Simulation summary

When BaIrRhC2 (I-4m2, tetragonal) is calculated with DFT-PBEsol, the single-crystal elastic constant C33 is 182.7 GPa, the single-crystal elastic constant C44 is 25.60 GPa, the direction-averaged Drude plasma frequency is 3.171 eV, the intraband plasma energy for polarisation parallel to the basal plane is 3.205 eV, the Drude plasma energy ħω_p along the c axis is 3.103 eV and the mean ρ0 × λ over crystal directions is 28.13 10⁻¹⁶ Ω m². We ran DFT-r2SCAN on CdHfO3 (R-3) and found that its single-crystal elastic constant C33 is 191.6 GPa, its single-crystal elastic constant C44 is 37.93 GPa, its polycrystalline Poisson's ratio ν (Hill average) is 0.353, its aggregate compressional wave velocity VP is 5.168 km s⁻¹, its S-wave velocity of the polycrystalline material is 2.463 km s⁻¹ and its elastic-constant Debye temperature TD is 349.7 K. When GeSbSe3 (R3m, rhombohedral) is calculated with r²SCAN+rVV10, the single-crystal elastic constant C33 is 37.76 GPa, the single-crystal elastic constant C44 is 5.83 GPa and the polycrystalline Poisson's ratio ν (Hill average) is 0.372. When zincblende aluminum arsenide is calculated with DFT-r2SCAN, the single-crystal elastic constant C33 is 117 GPa, the single-crystal elastic constant C44 is 58.3 GPa and the single-crystal elastic constant C66 is 58.3 GPa. Measurements on it find a C44 of 57.2 GPa (zinc blende, 300 K). When zinc hexafluorostannate (ZnSnF6) (R-3, rhombohedral) is calculated with BLYP, the single-crystal elastic constant C33 is 74.66 GPa, the single-crystal elastic constant C44 is 34.06 GPa, the polycrystalline Poisson's ratio ν (Hill average) is 0.257, the aggregate compressional wave velocity VP is 4.006 km s⁻¹, the S-wave velocity of the polycrystalline material is 2.292 km s⁻¹ and the elastic-constant Debye temperature TD is 312.4 K. We ran DFT-r2SCAN on YInOSe2 (P4/nmm, tetragonal) and found that its single-crystal elastic constant C33 is 122.4 GPa, its single-crystal elastic constant C44 is 23.09 GPa, its polycrystalline Poisson's ratio ν (Hill average) is 0.303, its aggregate compressional wave velocity VP is 4.584 km s⁻¹, its S-wave velocity of the polycrystalline material is 2.438 km s⁻¹ and its elastic-constant Debye temperature TD is 292.9 K. We ran rVV10 on fcc calcium (Fm-3m, cubic) and found that its single-crystal elastic constant C33 is 23.2 GPa, its single-crystal elastic constant C44 is 11.6 GPa and its single-crystal elastic constant C66 is 11.6 GPa. When it is measured, the C44 is 16.3 GPa (fcc, single crystal, 295 K). When yttrium gallium garnet (Y3Ga5O12) (Ia-3d, cubic) is calculated with r²SCAN+rVV10, the single-crystal elastic constant C33 is 294 GPa, the single-crystal elastic constant C44 is 94.1 GPa and the single-crystal elastic constant C66 is 94.1 GPa. Measurements on Y3Ga5O12 (Ia-3d) find a C44 of 95.5 GPa (garnet). We ran DFT-PBEsol on Ta4VMn5 (P4/mmm, tetragonal) and found that its single-crystal elastic constant C33 is 497.3 GPa, its single-crystal elastic constant C44 is 80.53 GPa, its polycrystalline Poisson's ratio ν (Hill average) is 0.309, its aggregate compressional wave velocity VP is 5.606 km s⁻¹, its S-wave velocity of the polycrystalline material is 2.949 km s⁻¹ and its elastic-constant Debye temperature TD is 413.4 K. When Na2LiTaS4 (P-42m, tetragonal) is calculated with DFT-PBEsol, the single-crystal elastic constant C33 is 25.59 GPa, the single-crystal elastic constant C44 is 2.17 GPa, the polycrystalline Poisson's ratio ν (Hill average) is 0.299, the aggregate compressional wave velocity VP is 2.728 km s⁻¹, the S-wave velocity of the polycrystalline material is 1.460 km s⁻¹ and the elastic-constant Debye temperature TD is 147.6 K. We ran DFT-r2SCAN on Zr3Pt4As4 (I-42m, tetragonal) (using the Zr3Pt4Sb4 cell parameters) and found that its single-crystal elastic constant C33 is 102.6 GPa, its single-crystal elastic constant C44 is 40.22 GPa, its polycrystalline Poisson's ratio ν (Hill average) is 0.293, its aggregate compressional wave velocity VP is 3.591 km s⁻¹, its S-wave velocity of the polycrystalline material is 1.945 km s⁻¹ and its elastic-constant Debye temperature TD is 226.5 K. When Ag2CdSiS4 (I-42m, tetragonal) is calculated with DFT-PBEsol, the single-crystal elastic constant C33 is 85.64 GPa, the single-crystal elastic constant C44 is 23.30 GPa, the polycrystalline Poisson's ratio ν (Hill average) is 0.378, the aggregate compressional wave velocity VP is 4.474 km s⁻¹, the S-wave velocity of the polycrystalline material is 1.981 km s⁻¹ and the elastic-constant Debye temperature TD is 239.2 K. We ran DFT-r2SCAN on SrScAg2Ga2 (P-3m1, trigonal) and found that its single-crystal elastic constant C33 is 91.98 GPa, its single-crystal elastic constant C44 is 22.83 GPa, its polycrystalline Poisson's ratio ν (Hill average) is 0.261, its aggregate compressional wave velocity VP is 4.240 km s⁻¹, its S-wave velocity of the polycrystalline material is 2.413 km s⁻¹ and its elastic-constant Debye temperature TD is 284.3 K. We ran LAK on siderite (ferrous carbonate) (R-3c, rhombohedral) and found that its single-crystal elastic constant C33 is 141 GPa, its single-crystal elastic constant C44 is 41.9 GPa and its single-crystal elastic constant C66 is 52.6 GPa. Experiment gives it a C33 of 125 GPa (by Brillouin spectroscopy), a C44 of 41 GPa (by Brillouin spectroscopy) and a C66 of 59 GPa (give or take 3, by Brillouin spectroscopy). We ran DFT-PBEsol on CsAgSe (P63/mmc) and found that its single-crystal elastic constant C33 is 39.63 GPa, its single-crystal elastic constant C44 is 13.66 GPa, its polycrystalline Poisson's ratio ν (Hill average) is 0.271, its aggregate compressional wave velocity VP is 3.098 km s⁻¹, its S-wave velocity of the polycrystalline material is 1.735 km s⁻¹ and its elastic-constant Debye temperature TD is 183.0 K. When CaNiC (P42/mmc) is calculated with SOGGA, the single-crystal elastic constant C33 is 124.6 GPa, the single-crystal elastic constant C44 is 33.45 GPa, the polycrystalline Poisson's ratio ν (Hill average) is 0.297, the aggregate compressional wave velocity VP is 6.469 km s⁻¹, the S-wave velocity of the polycrystalline material is 3.478 km s⁻¹ and the elastic-constant Debye temperature TD is 465.4 K. We ran SCAN on rocksalt zirconium mononitride and found that its single-crystal elastic constant C33 is 558 GPa, its single-crystal elastic constant C44 is 125 GPa and its single-crystal elastic constant C66 is 125 GPa. In the lab, it shows a C44 of 138 GPa (rock salt). When orthorhombic beryllium silicon nitride is calculated with r²SCAN+D4, the single-crystal elastic constant C33 is 552 GPa, the single-crystal elastic constant C44 is 170 GPa and the single-crystal elastic constant C66 is 198 GPa. We ran DFT-PBEsol on rhombohedral B4C (R-3m) and found that its single-crystal elastic constant C33 is 525 GPa, its single-crystal elastic constant C44 is 139 GPa and its single-crystal elastic constant C66 is 189 GPa. We ran vdW-DF on SrAuAs (P-6m2, hexagonal) and found that its single-crystal elastic constant C33 is 83.86 GPa, its single-crystal elastic constant C44 is 17.10 GPa, its polycrystalline Poisson's ratio ν (Hill average) is 0.291, its aggregate compressional wave velocity VP is 3.384 km s⁻¹, its S-wave velocity of the polycrystalline material is 1.837 km s⁻¹ and its elastic-constant Debye temperature TD is 202.9 K. When B2PSb (R3m) is calculated with DFT-PBEsol, the single-crystal elastic constant C33 is 319.7 GPa, the single-crystal elastic constant C44 is 96.85 GPa, the polycrystalline Poisson's ratio ν (Hill average) is 0.172, the empirically estimated Vickers hardness is 16.32 GPa, the aggregate compressional wave velocity VP is 7.439 km s⁻¹ and the S-wave velocity of the polycrystalline material is 4.681 km s⁻¹. When YRuGa5 (P4/mmm, tetragonal) is calculated with DFT-PBEsol, the single-crystal elastic constant C33 is 169.8 GPa, the single-crystal elastic constant C44 is 64.00 GPa, the polycrystalline Poisson's ratio ν (Hill average) is 0.261, the aggregate compressional wave velocity VP is 4.921 km s⁻¹, the S-wave velocity of the polycrystalline material is 2.798 km s⁻¹ and the elastic-constant Debye temperature TD is 355.6 K. We ran DFT-r2SCAN on ordered Cr2Al0.5Ga0.5 (P4/nmm, tetragonal) (remark: doubtful: the cells may be in different spin or electronic states, so their differences needn't come from the stated change) and found that its single-crystal elastic constant C33 is 297.8 GPa and its single-crystal elastic constant C44 is 111.4 GPa. When A15 V3Ge is calculated with SCAN, the single-crystal elastic constant C33 is 309 GPa, the single-crystal elastic constant C44 is 57.1 GPa and the single-crystal elastic constant C66 is 57.1 GPa. Experimentally, it has a C44 of 72.3 GPa (4.2 K).